First-principles data

SnMgAg2S4 (space group #111) (300 K) was studied in r²SCAN, where its frequency below which heat is carried (50%) equals 42 cm-1 and its frequency below which heat is carried (90%) equals 94 cm-1.
A complex of an interstitial hydrogen atom and hafnium substituting for indium in cubic indium oxide was studied in r²SCAN, where its binding energy (positive if they attract) (Hf_In(+1) + H_i(+1) → Hf_In–H_i(+2)) equals -0.33 eV.
AgK2F5 (space group #123) was studied in r²SCAN, where its density equals 3.277 g/cm³, its mean distance to the nearest neighbour equals 2.251 Å, its lattice constant a equals 5.811 Å, its lattice constant c equals 4.218 Å and its mean distance from K to its 10 nearest neighbours equals 2.937 Å.
Within r2SCAN+U, Fe3(PO4)2(OH)3 (space group Pbcn) is found to have a formation energy of -1.87 eV/atom.
Within HSE06, BeCsBrCl2 (space group #9) (under uniaxial strain of -2.4% in the [100] direction) is found to have a computed band gap of 6.44 eV.
Within r²SCAN, SrGa3B4O12 (space group #155) is found to have a computed whole band gap of the insulating spin of 5.64 eV.
Within r²SCAN, Pd3BaS4 (space group #223) is found to have a shear modulus of 44.0 GPa, a Young's modulus of 114 GPa, a Poisson ratio of 0.29, a density of 6.02 g/cm³, a hydrostatic bulk modulus of 91.6 GPa and a universal anisotropy index of 0.15.
the Si0.40625Ge0.5625Sn0.03125–Ge heterointerface on a (001) Ge substrate was studied in HSE06+SOC, where its electron barrier from the first layer into the second equals 0.192 eV, its hole barrier from the first layer into the second equals -0.229 eV, its computed first layer's gap equals 0.753 eV and its computed second layer's gap equals 0.716 eV.
Within r²SCAN, CuNi2W (space group #123) is found to have a colour CIELAB (L*) of 82, a colour CIELAB (a*) of 3, a colour CIELAB (b*) of 7 and a colour CIELAB (C*) of 7.
Within r2SCAN+rVV10, KAgUS3 (space group Cmcm) is found to have an electron density of states mass of 4.0 m_e, an effective density of conduction states at 300 K of 2e+20 per cm³, a distance to the next conduction band of its spin of 0.19 eV, a distance to the conduction bottom of the other spin of 1.16 eV, a hole mass of 5.6 m_e and a hole density of states mass of 4.1 m_e.
lithium hydride (LiH) (space group #225) was studied in BEEF-vdW (remark: without LO-TO splitting), where its highest zone-center phonon equals 550 cm-1. Experiment gives LiH (Fm-3m) a highest zone-centre phonon of 592.4 cm⁻¹.
Within r²SCAN, a (001) slab of arsenopyrite-type iridium pernitride (6.9 Å thin film) is found to have a mean distance to the nearest neighbour of 1.525 Å, a distance between the film's outermost nuclei of 5.527 Å and a shortest distance between two atoms of 1.252 Å.
Within r²SCAN, In2AgMg3 (space group #123) is found to have a bulk modulus of 52 GPa.
SrAu2In5 (space group Immm) was studied in r²SCAN, where its bulk modulus equals 59 GPa.
Si5O4Se6 (space group #20) was studied in r²SCAN, where its shear modulus equals 15 GPa and its Young's modulus equals 28 GPa.
Au2PdLa2 (space group #12) was studied in r²SCAN, where its shear modulus equals 18.2 GPa, its Young's modulus equals 50.0 GPa, its Poisson ratio equals 0.37, its density equals 10.3 g/cm³, its hydrostatic bulk modulus equals 58.2 GPa and its universal anisotropy index equals 1.3.
Within r2SCAN+rVV10, a (001) slab of Ba2LiN (space group #137) (Li termination above Ba) is found to have a cleavage energy of 52.1 meV/Å² and a tensile surface stress averaged over directions of -0.1 N/m.
Na2RbBO3 (space group #59) was studied in r2SCAN shifted to the HSE06 gap, where its onset of direct absorption at 1 per μm equals 5.83 eV, its computed onset above band gap equals 0.98 eV, its onset of direct absorption at 10 per μm equals 7.30 eV, its direct absorption at 589 nm equals 0.00 per μm and its efficiency of an ideal solar cell 0.5 μm thick by direct absorption equals 0.0 %.
WLiKS4 (space group #11) was studied in r2SCAN+rVV10, where its volume equals 25.3 Å³/atom.
Within HSE06, xenotime-type scandium arsenate is found to have an electronic permittivity of 3.57, a refractive index of 1.89, a birefringence of 0.135, a reflectance below the gap of 0.095 and an electronic polarisability of 7.63 Å³ per formula unit.
Within HSE06, Cd2ZnSSe2 (space group Cmc21) is found to have a computed smallest direct gap of 2.000 eV.
IrAlBr6 (space group #5) (600 K) was studied in r2SCAN+rVV10, where its median speed (heat carriers along the best direction) equals 1.6 km/s and its median lifetime (heat carriers along the best direction) equals 10 ps.
Within r²SCAN, Li2Cs2SiO4 (space group #2) is found to have a rms displacement at 298 K (Cs, a) of 0.128 Å, a rms displacement at 298 K (Cs, b) of 0.129 Å, a rms displacement at 298 K (Cs, c) of 0.144 Å, a rms displacement at 298 K (Li, a) of 0.113 Å, a rms displacement at 298 K (Li, b) of 0.111 Å and a rms displacement at 298 K (Li, c) of 0.126 Å.
Within r2SCAN+U, anatase TiO2 (space group I41/amd) is found to have a volume of 11.5 Å³/atom. In experiments on TiO2 (I41/amd), the volume is 11.37 Å³/atom (298 K, diffraction).